Computed values

crystal, space group, system, method, predicted lowest Ce³⁺ 4f → 5d excitation energy [eV]
CaZn(CO3)2, "Pmna, #53", -, "PBEsol ΔSCF, scaled to measurement", 3.26
SrAl2S4 (strontium thioaluminate), "I422, #97", -, "r2SCAN+U ΔSCF, scaled to measurement", 3.28
Sr3LuScO6, "R-3c, #167", -, "PBEsol ΔSCF, scaled to measurement", 1.96
CaGd2MgAlSi3O11N, "F222, #22", site: Gd3, "r2SCAN+U ΔSCF, scaled to measurement", 2.14
NaBa2La(CN2)4, "P422, #89", -, "PBEsol ΔSCF, scaled to measurement", 2.41
LiBaMgGaSiN4, "I-4, #82", site: Ba1, "r2SCAN+U ΔSCF, scaled to measurement", 1.86
YAlO3, Pnma, -, "r2SCAN+U ΔSCF, scaled to measurement", 4.14
K2Y3BO4N2, "R-3m, #166", -, "PBEsol ΔSCF, scaled to measurement", 2.45
Li8Sr3Ca3CuP3N12, "P2_1, #4", -, "r2SCAN+U ΔSCF, scaled to measurement", 1.65
LiGdCl4, "I4_1/a, #88", -, "PBEsol ΔSCF, scaled to measurement", 3.66
Y2HfO5, "Cmcm, #63", -, "r2SCAN+U ΔSCF, scaled to measurement", 3.12
Y2NF3, "I-42d, #122", -, "r2SCAN+U ΔSCF, scaled to measurement", 3.13
beta-barium tetraborate, -, -, "r2SCAN+U ΔSCF, scaled to measurement", 4.15
Rb5Gd2Sc3O10, C2/m, -, "r2SCAN+U ΔSCF, scaled to measurement", 1.95
Ba4Sr4Y4Al3SiO17N2F, "Cm, #8", site: Y2, "r2SCAN+U ΔSCF, scaled to measurement", 2.19